PBE run on oldhamite (calcium sulphide) finished: Hill-averaged Poisson ratio = 0.220, polycrystalline longitudinal sound velocity = 6.529 km/s, transverse elastic wave velocity in the polycrystal = 3.914 km/s, Debye temperature derived from elastic moduli = 451.5 K
PBE run on ErPt2Sc [Fm-3m] finished: theoretical density = 12.86 g/cm³, decomposition energy (negative if stable) = 53 meV per atom, DOS at EF = 0.57 per eV per atom
r²SCAN run on BiTaO4 [C2/c] finished: largest principal effective mass of holes = 2.43 mₑ, energy separation to the next band at the valence band maximum = 0.74 eV, minimum interband spacing to the next-higher band over near-edge electron states = 0.04 eV, minimum splitting between the top two valence bands near the VBM = 0.53 eV, energy separation between the CBM and the opposite-spin conduction band edge = 0.00 eV, absolute VBM offset between spin channels = 0.00 eV
Boltzmann equation in PET-MAD, on a structure that the potential relaxed and DFT didn't run on SrCuSF [P4/nmm], temperature: 300 finished: MLIP-BTE average phonon linewidth normalized by frequency at 300 K = 10.3 %
HSE06 run on TlI7 [P21/m] finished: calculated VBM–CBM gap = 1.75 eV
HSE06@PBE run on rock-salt SrS [Fm-3m], +1% uniaxial strain along [001] finished: calculated minimum direct band gap = 3.990 eV; vs observed: unstrained SrS (NaCl type, Fm-3m): smallest direct gap = 4.83 eV (single crystal, 2 K, direct gap at X point)
GW (G0W0@PBE) run on Nowotny–Juza lithium zinc phosphide, +2.25% strain applied along the [110] axis finished: calculated VBM–CBM gap = 1.67 eV; vs observed: unstrained LiZnP (half-Heusler, F-43m): band gap = 2.04 eV
r²SCAN run on bismuth oxyselenide (Bi2O2Se) [I4/mmm] finished: V/N = 18.6 Å3/atom; vs observed: volume = 18.49 Å³/atom (diffraction)
r²SCAN run on copper (Cu) [Fm-3m], (001) biaxial strain, ε = +1.5% finished: ab-plane electron-phonon resistivity at 300 K = 1.735 micro-ohm cm, phonon-limited electrical resistivity ρc at 300 K = 1.756 micro-ohm cm, electron-phonon coupling constant λ = 0.128, conduction-electron mean free path at 300 K = 39.20 nm; vs observed: unstrained Cu (Fm-3m): resistivity = 1.68 μΩ cm (bulk), resistivity = 1.72 μΩ cm (bulk), electron–phonon coupling constant = 0.13 (tunnelling)
PBE run on Ag5Te3Tl [P2_1/m] finished: V/N = 26.0 Å3/atom
PBEsol run on Ni3RhAl4 [Im-3m] finished: enthalpy of formation = -0.75 eV atom⁻¹
r²SCAN+rVV10 run on AgLiS [F-43m] finished: theoretical density = 4.63 g/cm³, decomposition energy (negative if stable) = 50 meV per atom, cohesive energy per atom = 3.38 eV atom⁻¹
PET-OMat-S (machine-learned potential) run on TaW5(100) [P2/m], t_film = 8.2 Å finished: surface energy per unit area = 3.66 J m-2
SCAN run on alpha-germanium monotelluride [R3m], under an applied pressure of 3 GPa finished: V/N = 24.9 Å3/atom; vs observed: GeTe (Fm-3m) at ambient pressure: volume = 26.81 Å³/atom (diffraction)
r²SCAN+U run on molybdenum(V) oxide (Mo2O5) [Cmmm] finished: enthalpy of formation = -1.90 eV atom⁻¹
PBEsol+DMFT at 600 K with a fixed double counting, paramagnetic run on Li2Ni12P7 [P-6], double counting: fixed, kelvin: 600 finished: calculated paramagnetic-phase band gap from dynamical mean-field theory = 0.0 eV, m*/m_DFT from DMFT = 1.3, linear specific-heat coefficient γ (DMFT, per f.u.) = 30.5 mJ/(mol K²), largest dynamically screened local magnetic moment along a single axis in the paramagnetic phase (DMFT) = 0.1 μ_B, largest equal-time local moment along one axis in DMFT = 1.01 μ_B
PBE+D3(BJ) run on AlGaO3 [R3m], +1% biaxial strain in (0001), no Poisson relaxation finished: electron band mass = 0.29 mₑ
PBEsol, harmonic run on TaAu2 [P6/mmm], element: Au finished: 1D u_rms (Au, 298 K, PBEsol) = 0.072 Å
r²SCAN+rVV10 run on BiAlBr6 [P-1] finished: net magnetic moment μ = 0.00 μ_B/atom
PBE+D3 run on antimony pentachloride (SbCl5) [P6_3/mmc] finished: enthalpy of formation = -0.76 eV atom⁻¹
LDA run on zirconium nitride bromide (ZrNBr), isolated sheet finished: calculated minimum direct band gap = 1.979 eV
r²SCAN run on B2Mo2Re [P4/mbm] finished: enthalpy of formation = -0.35 eV atom⁻¹
r²SCAN run on Rh2TiGa [Fm-3m] finished: enthalpy of formation = -0.92 eV atom⁻¹
PBE run on CoRh9 [C2/m] finished: V/N = 13.8 Å3/atom